Measured properties

Experiment gives Ti3Cu4 (I4/mmm, 14 atoms per cell, diffraction) a unit cell volume of 194.1 Å³. Experiments find that CeMgGa (P-62m, 9 atoms per cell, diffraction) has a unit cell volume of 223.1 Å³.